DFT results

PBE run on scandium aluminum nitride ScAlN2 [P4/mmm, No. 123], ε_[110] = -0.5%, uniaxial finished: average electron effective mass = 0.23 mₑ
PBEsol run on rubidium dichloroiodide [R-3m, No. 166] finished: average electron effective mass = 0.87 mₑ
PBE run on zinc(II) oxide, (0001) in-plane biaxial strain of +2%, no out-of-plane cell relaxation finished: average electron effective mass = 0.12 mₑ; vs experimental value: unstrained ZnO (P63mc): electron mass = 0.3 m_e
PBEsol run on yttrium thiophosphate [I-4, No. 82] finished: average electron effective mass = 1.45 mₑ
PBEsol run on CdPO3 [R3, No. 146], ε_[0001] = -1.2%, uniaxial finished: average electron effective mass = 1.49 mₑ
PBEsol run on BST50 [Pmm2, No. 25], ε_[001] = +0.8%, uniaxial finished: average electron effective mass = 0.65 mₑ
PBEsol run on AlPSe4 [I-4, No. 82] finished: average electron effective mass = 0.53 mₑ
PBEsol run on Mg2SiO4 [Fd-3m] finished: average electron effective mass = 0.38 mₑ